DFT results

Compound & Symmetry & Case & Method & Remark & Result & measured \\
\hline
Ti$_2$SiC & R3m & - & PBEsol & - & lowest q = 0 optical phonon frequency ν$_{opt}$ (minus sign if imaginary) 191.9 1/cm & - \\
Ca$_2$TaN$_3$ (calcium tantalum nitride) & Cmc2$_1$ & - & r2SCAN & signs depend on the cell's orientation & SHG coefficient d$_{33}$ -8.71 pm/V; SHG coefficient d$_{32}$ 3.27 pm/V; SHG coefficient d$_{31}$ 1.03 pm/V & - \\
V-W-Fe compound V$_2$WFe & Pmma & - & r2SCAN & - & free-carrier plasma energy without interband screening 4.92 eV; smallest principal Drude plasma energy ħω_p 4.59 eV; position of the lowest plasmon resonance 23.11 eV; plasmonic figure of merit −ε′/ε″ at 633 nm 0.08; solar absorptance at zero transmittance 37 %; visible light transmission (VLT) through a 10 nm film 17 % & - \\
Rh-Mg compound Rh$_5$Mg & Cmmm & - & r2SCAN & - & lowest q = 0 optical phonon frequency ν$_{opt}$ (minus sign if imaginary) 132.5 1/cm & - \\
chalcopyrite ZnSnP$_2$(001) surface & - & terminated by half a plane of P, with ZnSn beneath, from the bulk band edges & r2SCAN & - & surface ionisation energy 5.41 eV & ZnSnP2 (I-42d): surface ionisation energy = 5.2 eV \\
monoclinic HfO2 & P21/c & C on O's site next to Mg on Hf's site & PBE0 & - & E$_b$ ($\mathrm{C_{O}}^{••••}$ + $\mathrm{Mg_{Hf}}$′′ -> ($\mathrm{C_{O}}$-$\mathrm{Mg_{Hf}}$)$^{••}$, energy released on pairing) 3.44 eV; E$_b$ ($\mathrm{C_{O}}^{•••}$ + $\mathrm{Mg_{Hf}}$′′ -> ($\mathrm{C_{O}}$-$\mathrm{Mg_{Hf}}$)$^{•}$, energy released on pairing) 2.61 eV; E$_b$ ($\mathrm{C_{O}}^{••}$ + $\mathrm{Mg_{Hf}}$′′ -> ($\mathrm{C_{O}}$-$\mathrm{Mg_{Hf}}$)$^{×}$, energy released on pairing) 2.04 eV; E$_b$ ($\mathrm{C_{O}}^{×}$ + $\mathrm{Mg_{Hf}}$′′ -> ($\mathrm{C_{O}}$-$\mathrm{Mg_{Hf}}$)′′, energy released on pairing) 0.47 eV; E$_b$ ($\mathrm{C_{O}}$′′ + $\mathrm{Mg_{Hf}}$′′ -> ($\mathrm{C_{O}}$-$\mathrm{Mg_{Hf}}$)′′′′, energy released on pairing) -1.53 eV & - \\
Li$_2$TeO$_4$ & P4$_1$22 & - & r2SCAN & - & average QTAIM atomic volume of Li 3.1 Å^3; average QTAIM atomic volume of Te 8.8 Å^3; average QTAIM atomic volume of O 15.2 Å^3 & - \\
Co-Rh-Ir compound CoRhIr$_2$ & P4/mmm & - & r2SCAN & - & formation enthalpy 0.02 eV per atom & - \\
Ni6GaGe & P4/mmm & - & r2SCAN & - & real part of the dielectric function at 633 nm -14; ε$_2$ at 633 nm 27 & - \\
bixbyite In$_2$O$_3$ & Ia-3 & - & r²SCAN+D3(BJ) & - & average electronic part of the relative permittivity 4.317; directionally averaged long-wavelength refractive index 2.078; refractive index difference n$_e$ − n$_o$ 0.000 & electronic permittivity = 3.95, refractive index = 2.0778 (at 643.8 nm, minimum-deviation prism) \\
K$_2$Y$_2$SnS$_6$ (potassium yttrium tin sulfide) & C2/m & - & r²SCAN+rVV10 & - & average QTAIM atomic volume of K 21.8 Å^3; average QTAIM atomic volume of Y 14.4 Å^3; average QTAIM atomic volume of Sn 14.8 Å^3; average QTAIM atomic volume of S 33.4 Å^3 & - \\
Cu(110) (Fm-3m)/XeIF$_7$(112) (I4/m) interface, fit 4 & - & - & r²SCAN+rVV10 & - & smallest cross-interface atomic separation 1.95 Å; interface dipole (ID) -1.40 eV & - \\
C$_{16}$H$_{16}$CuO$_4$ & P-1 & - & r²SCAN+rVV10 & - & calculated lowest direct bandgap 1.92 eV & - \\
Co5Mn3O16 & Cm & - & r²SCAN+U & - & max. atomic-sphere spin moment m$_s$ 2.58 μ_B & - \\
WMoS$_4$ (tungsten molybdenum sulfide) & P-6m2 & - & r²SCAN and r²SCAN+rVV10 & - & largest component of the Pockels tensor 0.18 pm/V; max. electro-optic FOM (n³r) 9.13 pm/V; max. EO figure of merit n³r/ε$_r$ (ε$_r$ parallel to the field) 0.66 pm/V & - \\
Ge4Te3S & P2/c & - & r²SCAN + SOC & The undoped crystal's own electrons and holes change the coefficient by 10 μV/K or more up to 10¹⁸ per cm³ at 600 K and up to 10¹⁹ at 900 K, and the second set's often at heavier doping and lower temperature too. Those values hang on the gap, and on giving electrons and holes the same relaxation time. r2SCAN usually makes a gap too narrow. HSE06 gives these bands a gap of 0.65 eV & smallest eigenvalue of the σ/τ tensor at zero doping and 300 K 0.00031 ×10¹⁸ per Ω m s; smallest eigenvalue of the σ/τ tensor at zero doping and 600 K 0.072 ×10¹⁸ per Ω m s; smallest eigenvalue of the σ/τ tensor at zero doping and 900 K 0.72 ×10¹⁸ per Ω m s & - \\